Astatine (At)
First ionization energy: 9.32 eV

Radon (Rn)
First ionization energy: 10.75 eV

Francium (Fr)
First ionization energy: 4.07 eV

Radium (Ra)
First ionization energy: 5.28 eV